Calculated properties

CuPt-ordered Ga₀.₅Al₀.₅As, native As interstitial (Asᵢ), at the allowed chemical potentials that minimize its formation energy by r2SCAN with HSE06 band edges (remark: further charges may be stable) → formation energy E_f of the defect with charge +3 for a Fermi level at the top of the valence band 3.09 eV, formation energy E_f of the defect with charge +2 for a Fermi level at the top of the valence band 3.25 eV, formation energy E_f of the defect with charge +1 for a Fermi level at the top of the valence band 3.26 eV, formation energy E_f of the defect with charge 0 for a Fermi level at the top of the valence band 3.69 eV, formation energy E_f of the defect with charge -1 for a Fermi level at the top of the valence band 4.52 eV
NO₂SiY in No. 63 by r2SCAN meta-GGA → effective mass of holes in the c direction 0.66 m₀, b-axis hole effective mass 2.3 m₀, hole effective mass along a 3.9 m₀
CuC₄N₂H₄Cl₂ in No. 12, at p = 6 GPa by rVV10 (remark: without LO-TO splitting) → top zone-centre optical mode 3176 1/cm
IrNiPd₃ in No. 8 by GGA-PBEsol → ρ 13.88 g/cm³, average nearest-neighbor distance ⟨d_NN⟩ 2.640 Å, lattice constant a 8.456 Å, lattice constant b 3.787 Å, unit-cell edge length c 5.997 Å, lattice angle β of the conventional cell 134.7 degrees
IrZr₂(101) slab in No. 140, terminated by Zr over Ir by r2SCAN meta-GGA → surface energy 1.87 J m⁻²
ZrSn2SSe5 in P3m1 by HSE06 hybrid DFT (remark: doubtful: it includes the strain energy of another functional's geometry) → ΔE_f -0.80 eV/atom
FeO₆Pb₂Ta in No. 25, +2% strain applied along the [001] axis by LDA+U (remark: not the ground state) → largest single-site spin moment (m_max) 4.156 μB; vs lab value: unstrained FeO6Pb2Ta (alloy, R3m): ordered moment 3.08 μB (for Fe, 10 K, neutron powder diffraction)
B₂Rh₂Y in No. 139 by r2SCAN meta-GGA → ΔE_f -0.75 eV/atom
CaNi₃Sn₂ in No. 194 by r2SCAN meta-GGA → R at λ = 450 nm 39 %, R at λ = 550 nm 46 %, R at λ = 633 nm 52 %, R at λ = 650 nm 54 %
As₂Ba₃O₆ in No. 2 by r2SCAN meta-GGA → ε(0) 14.2
PdPuS2 in P21/c by r2SCAN meta-GGA → d_NN(Pd–S) 2.36 Å, d_NN(Pu–S) 2.75 Å
film of LiPb (101̄1) on YCuS₂ (100) by r2SCAN+rVV10 → shortest nearest-neighbor distance across the interface 2.28 Å, interfacial dipole shift -0.98 eV